Simulation summary

1. monoclinic C6H14F4HfN2O2 (C2/c): r2SCAN+rVV10 electrons per atom (filled shells, N 2p) 2.8, band centre from the valence band top (filled shells, N 2p) -3.87 eV, electrons per atom (filled shells, H 1s) 0.6, band centre from the valence band top (filled shells, H 1s) -4.42 eV, electrons per atom (filled shells, Hf 5d) 1.5, band centre from the valence band top (filled shells, Hf 5d) -3.77 eV
2. trigonal Mn2 O9 Sr3 Ta1 (P-3m1): r2SCAN+U shifted to the HSE06 gap computed onset above band gap 0.15 eV, onset of direct absorption at 10 per μm 1.93 eV, efficiency of an ideal solar cell 0.5 μm thick by direct absorption 24.0 %
3. triclinic ordered Na0.5Li0.5BNH5 (P-1): r2SCAN+rVV10 shifted to the HSE06 gap onset of direct absorption at 1 per μm 6.06 eV, computed onset above band gap 0.53 eV, onset of direct absorption at 10 per μm 7.25 eV, direct absorption at 589 nm 0.00 per μm, efficiency of an ideal solar cell 0.5 μm thick by direct absorption 0.0 %
4. Cd3ZnS4 (P-43m): LDA formation energy -0.7 eV/atom
5. Ti5Ge1.5Ga1.5 (P63/mcm), randomly mixed alloy: r2SCAN volume 16 Å³/atom
6. monoclinic Se2 Ta1 (C2/m): r2SCAN+rVV10 electron mass (at 6° from the normal to the bc plane) 0.25 m_e, electron mass (along b) 0.52 m_e, electron mass (at 6° from c) 0.84 m_e
7. orthorhombic Ga1 La3 N1 (Imma): r2SCAN+rVV10 colour CIELAB (L*) 78, colour CIELAB (a*) 4, colour CIELAB (b*) 2, colour CIELAB (C*) 4
8. cubic Pd2 Sn1 Yb1 (Fm-3m): r2SCAN formation energy -0.8 eV/atom
9. hexagonal Al5 V1 (P6322): r2SCAN computed band gap 0.0 eV
10. P42/mnm SnO2(100) on Ia-3 Sc2O3(100): r2SCAN+rVV10 with HSE06 band edges valence offset (film less substrate) -0.82 eV, conduction offset (film less substrate) -3.66 eV
11. orthorhombic O5 Si1 V2 (Fddd), neutral oxygen monovacancy (v_{O}), 32h site at (0.0, 0.0, 0.3), O-rich conditions: r2SCAN+U formation energy 6.0 eV
12. triclinic Cu1 Li2 O8 W2 (P-1): r2SCAN (remark: without LO-TO splitting) highest zone-center phonon 895 cm-1 [experiment: highest zone-centre phonon 908 cm⁻¹ (powder, infrared absorption)]
13. tetragonal Cu1 O6 Rh2 (P42/mnm): r2SCAN+U largest spin moment within a sphere 0.89 μB, best other order less best altermagnet -14 meV per magnetic atom
14. tetragonal Lu1 Si1 Ti1 (P4/nmm): r2SCAN computed band gap 0.0 eV
15. CsZnO (Immm): r2SCAN+rVV10 shifted to the HSE06 gap computed onset above band gap 0.01 eV, onset of direct absorption at 10 per μm 3.73 eV, direct absorption at 589 nm 4.7 per μm, efficiency of an ideal solar cell 0.5 μm thick by direct absorption 25.1 %
16. cubic LaPd3 (110)/rhombohedral Sr3P2O8 (01-12) interface, fit 2: r2SCAN+rVV10 with HSE06 band edges (remark: this method failed a lab check: a barrier's change between two metals on one substrate) electron barrier 2.91 eV, hole barrier 4.62 eV
17. monoclinic Ni1 O6 Ti1 Y2 (P21/c): r2SCAN+U computed least direct gap slope with log volume 2.27 eV, log moment slope with log volume 0.02, hydrostatic bulk modulus 189 GPa
18. rhombohedral Hf3 N2 (R-3c): r2SCAN formation energy -1.6 eV/atom
19. rhombohedral C1 Hf2 S1 (R3m): r2SCAN plasma frequency 1.67 eV, rms Fermi velocity 4.27 ×10⁵ m/s, resistivity times mean free path 80.5 ×10⁻¹⁶ Ω m², lowest plasma frequency 1.31 eV, highest plasma frequency 1.82 eV, resistivity times mean free path along best axis 69.3 ×10⁻¹⁶ Ω m²
20. tetragonal La1 Mn2 O6 Sr1 (I-42m): r2SCAN+U permittivity at 633 nm (ε1) 1.4, permittivity at 633 nm (ε2) 4.4
21. MnNb4Te8 (P63/mmc): r2SCAN+rVV10 states at Fermi level with spin-orbit coupling 0.28 per eV per atom
22. Ti2MoIn (P4/mmm): r2SCAN plasma frequency 3.73 eV, rms Fermi velocity 3.75 ×10⁵ m/s, resistivity times mean free path 14.6 ×10⁻¹⁶ Ω m², lowest plasma frequency 3.49 eV, highest plasma frequency 3.85 eV, resistivity times mean free path along best axis 14.3 ×10⁻¹⁶ Ω m²
23. rhombohedral Pt1 Se2 (R-3m), temperature: 300 K: r2SCAN+rVV10 median speed (heat carriers along the worst direction) 1.0 km/s, median lifetime (heat carriers along the worst direction) 87 ps
24. CuBO2 (I-42d), at 600 K: r2SCAN frequency below which heat is carried in 100 nm grains (50%) 319 cm-1, frequency below which heat is carried in 100 nm grains (90%) 749 cm-1
25. orthorhombic Cu5 La1 P3 (Cmcm): r2SCAN electrons per atom (filled shells, P 3p) 4.1, band centre from the Fermi level (filled shells, P 3p) -4.27 eV
26. trigonal Be4 Co1 Cu1 O6 (P-3m1): r2SCAN+U computed band gap 2.8 eV
27. SrFe2(P2O7)2 (P-1): r2SCAN+U highest phonon frequency 1264 cm-1, highest longitudinal phonon frequency at gamma 1261 cm-1, mean phonon frequency 498 cm-1, Debye temperature of the mean phonon frequency 956 K, widest phonon gap 167 cm-1, zero point energy 92.7 meV/atom
28. rhombohedral I6 In2 Rb1 Sc1 (R3), in the RbYIn2I6 lattice: r2SCAN lowest optical phonon at the zone centre (negative if imaginary) 23.80 cm⁻¹, mean electronic relative permittivity 4.190, long-wavelength refractive index (mean over directions) 2.047
29. C22H15Br2O6P (P1): HSE06+D3(BJ) computed smallest direct gap 4.384 eV
30. W2Se3S (P-6m2): r2SCAN+rVV10 electron effective mass 0.43 m_e
31. Pd (Fm-3m), at 300 K: r2SCAN median free path (heat carriers) 11 nm, median speed (heat carriers) 2.1 km/s, median lifetime (heat carriers) 4.2 ps
32. orthorhombic Co1 Ge1 Mn1 (Pnma), shear strain of +2.25% between the [100] and [001] directions: CHGNet 0.3.0 (machine-learned potential) energy relative to the unstrained cell 0.498 meV/atom, shear stress 0.485 GPa